formula; space group; measured; theory; r2SCAN gap with the coupling [eV]
trigonal Zn₂SnF₆; P3̄1m, No. 162; -; r2SCAN + spin-orbit coupling; 3.50
calcium hydroxide-II; -; -; r2SCAN + spin-orbit coupling; 5.17
arsenopyrite-type RuSbTe; P2₁/c, No. 14; band gap 0.5 eV (thermal gap, from data above 500 K, resistivity vs temperature); r2SCAN + spin-orbit coupling; 0.69
triclinic CuC₃N₃H₄Cl; P1̄, No. 2; -; r2SCAN + spin-orbit coupling; 2.40
triclinic C₃₂H₃₆Br₂N₄; P1̄, No. 2; -; r2SCAN + spin-orbit coupling; 1.23
monoclinic C₂₄H₁₀N₂Na₂O₁₈Zn₄; C2/m, No. 12; -; r2SCAN + spin-orbit coupling; 3.35
monoclinic CsAlThS₄; P2₁/m, No. 11; -; r2SCAN + spin-orbit coupling; 2.78
monoclinic BaAu₂GeSe₂S₂; C2, No. 5; -; r2SCAN + spin-orbit coupling; 0.93
Cd5ZnO6; C2/m; Cd5ZnO6 (alloy, Fm-3m): optical gap 2.88 eV (film, optical absorption); r2SCAN + spin-orbit coupling; 0.19
NaRa2NpO6; Fm-3m; -; r2SCAN + spin-orbit coupling; 0.95
Cs6HCl3F2; C2/m; -; r2SCAN + spin-orbit coupling; 3.90
Ba2P2Se6; R-3; -; r2SCAN + spin-orbit coupling; 1.55
TeF4; C2/c; -; r2SCAN + spin-orbit coupling; 4.52
monoclinic CsTlZnCl₄; P2₁/m, No. 11; -; r2SCAN + spin-orbit coupling; 3.91
monoclinic LiAcMgSe₃; P2₁/m, No. 11; -; r2SCAN + spin-orbit coupling; 2.03
tetragonal HgCdSe₂; P4̄m2, No. 115; -; r2SCAN + spin-orbit coupling; 0.09
HZO; P1̄, No. 2; -; r2SCAN + spin-orbit coupling; 4.31
Cd4SeS3; R3m; -; r2SCAN + spin-orbit coupling; 1.11
BaSrSnO4; Cmcm; -; r2SCAN + spin-orbit coupling; 3.49
RbC4N5; P21/c; -; r2SCAN + spin-orbit coupling; 4.15
monoclinic Na₂CaCeBr₈; P2/m, No. 10; -; r2SCAN + spin-orbit coupling; 0.57
monoclinic Cu₆TeSe₂; C2/c, No. 15; -; r2SCAN + spin-orbit coupling; 0.12
tetragonal Fr₂US₄; I4/mmm, No. 139; -; r2SCAN + spin-orbit coupling; 0.40
monoclinic Cs₂Ag₂PbF₆; C2/m, No. 12; -; r2SCAN + spin-orbit coupling; 3.08
triclinic C₁₅H₉N₃O₂; P1̄, No. 2; -; r2SCAN + spin-orbit coupling; 2.70
trigonal KCoCdH₆; P312, No. 149; -; r2SCAN + spin-orbit coupling; 2.19
monoclinic C₁₃H₁₆BNO₂; C2/c, No. 15; -; r2SCAN + spin-orbit coupling; 3.92
triclinic C₁₁H₉NO₂; P1̄, No. 2; -; r2SCAN + spin-orbit coupling; 1.85
tetragonal Sr₄GeS₅; I4, No. 79; -; r2SCAN + spin-orbit coupling; 2.74
orthorhombic C₁₅H₉N; Fdd2, No. 43; -; r2SCAN + spin-orbit coupling; 2.34
CsNa2NbO4; I-42m; -; r2SCAN + spin-orbit coupling; 4.49
C6H4N4S; Pbcn; -; r2SCAN + spin-orbit coupling; 2.35